| formula | space group | case | method | remark | mean atomic volume [Å³ per atom] | lab value |
|---|---|---|---|---|---|---|
| thallium bismuth selenide | R3m | - | BEEF-vdW | - | 32.2 | - |
| Al2Cr5CN2 | R-3m | - | MACE-MPA-0 (machine-learned potential) | not the ground state | 10.4 | - |
| Ti3Ge | I-4 | - | r2SCAN+rVV10 | - | 16.6 | - |
| SnSc2O2 | I4/mmm | - | r²SCAN | - | 17.1 | - |
| MoIr2Co | Cmcm | - | GGA-PBEsol | - | 13.3 | - |
| beta-Ga2O3 | C2/m | - | r2SCANh | - | 10.4 | volume 10.44 Å³/atom (273 K, diffraction) |
| Pb4Sn2Se5Te | P3m1 | at 4 GPa | CAM-B3LYP+SOC | - | 28.6 | - |
| GaIn6Mg | P4/mmm | - | r²SCAN | - | 24.3 | - |
| Pb3Sn2Se4Te | R3m | - | r²SCAN | - | 29.7 | - |
| CuGdGe | P6_3/mmc | - | r²SCAN | - | 19.6 | - |
| CmHPo | P-6m2 | - | r²SCAN | - | 22.0 | - |
| ZnNiRhCa2 | Imm2 | at 3 GPa | HISS | - | 19.0 | - |
| ordered CdTe0.75Se0.25 | Pmm2 | - | r2SCAN+rVV10 | - | 33.0 | - |
| Rh4LaAs3 | P4/mmm | - | r²SCAN | - | 17.8 | - |
| AgYSTe | R-3m | - | rev-vdW-DF2 | - | 25.4 | - |
| zinc blende ZnTe | - | (111) in-plane biaxial strain of +0.75% | DFT-LDA | - | 27.0 | unstrained ZnTe (F-43m): volume 28.08 Å³/atom (diffraction) |
| TGG (Ga5Tb3O12) | - | - | r²SCAN | - | 11.6 | - |
| Ba2MnPuSe5 | Cmc21 | - | r2SCAN+rVV10 | - | 29.2 | - |
| Ta2NbRu | Fm-3m | - | GGA-PBEsol | - | 16.3 | - |
| Co5MnSc2B2 | P4/mbm | - | r²SCAN | - | 11.2 | - |
| CdHfO3 | R-3 | - | GGA-PBEsol | - | 13.0 | - |
| ZnBeSe2 | P-4m2 | uniaxial [001] strain of -2% | SOGGA | - | 19.3 | - |
| L12 Ni3Pt | - | (001) in-plane biaxial strain of +0.5% | PET-OMat-S (machine-learned potential) | - | 12.2 | - |
| Pt5PdHf2 | Pbam | - | r²SCAN | - | 16.0 | - |
| In4TeSeS2 | R3m | - | vdW-DF3-opt2 | - | 29.5 | - |
| Zr5Ir2Bi2 | Cmce | - | r²SCAN | - | 23.0 | - |
| NiB2F8 | C2/c | - | r2SCAN+U+rVV10 | - | 11.6 | - |
| Fr2Np(AsO4)2 | I41/amd | - | r2SCAN+U | - | 19.1 | - |
| Na2BaGeSSe3 | Cm | - | SevenNet-0 (machine-learned potential) | - | 28.0 | - |
| AlFe3Ti2 | P4/mmm | uniaxial [001] strain of +1% | r²SCAN | - | 12.3 | - |
| K4Ta3NbO12 | Im-3m | -2% biaxial strain in the (111) plane | r²SCAN | - | 12.5 | - |
| C32H22CuN8O4S4 | P1 | - | r2SCAN+rVV10 | - | 10.9 | volume 11.68 Å³/atom (293 K, diffraction) |